β-BiKS2 | r²SCAN | total magnetic moment per atom: 0.00 μB/atom
CrWSi4C6 in P3m1, biaxial ε_∥ = +0.8%, (0001) plane | r²SCAN | total magnetic moment per atom: 0.17 μB/atom
Zr5N6 in C2/m | r²SCAN | total magnetic moment per atom: 0.00 μB/atom
RhNiFeMo in I-4m2 | r²SCAN | total magnetic moment per atom: 0.66 μB/atom
L10 PtFe | r²SCAN | total magnetic moment per atom: 1.78 μB/atom; vs lab value: net moment 1.7 μB/atom
ZrNF in P21/c | HSE06 | total magnetic moment per atom: 0.00 μB/atom
ordered CoGa0.25Al0.75 in Pmmm | r²SCAN | total magnetic moment per atom: 0.00 μB/atom
Sc2CaO4 in Pnma | r²SCAN | total magnetic moment per atom: 0.00 μB/atom
Sr2BeN2 in C2/m | r²SCAN | total magnetic moment per atom: 0.00 μB/atom
AgNi3O in Pm-3m | r²SCAN | total magnetic moment per atom: 0.00 μB/atom
Ga2GeSe in R3m | HSE06 | total magnetic moment per atom: 0.00 μB/atom
Ti2Na2Sb2O in I4/mmm | r²SCAN (remark: in its own antiferromagnetic order) | total magnetic moment per atom: 0.00 μB/atom
GaGdO3 in Pm-3m, fixed LaGaO3 cell | HSE06 | total magnetic moment per atom: 1.40 μB/atom
Na2PaCl6 in P42/mnm | r²SCAN+rVV10 | total magnetic moment per atom: 0.11 μB/atom
Ag2NiF4 in Pbam | r²SCAN+U | total magnetic moment per atom: 0.00 μB/atom
Mn3Ca5Cl16 in Cm | r²SCAN+U+rVV10 | total magnetic moment per atom: 0.21 μB/atom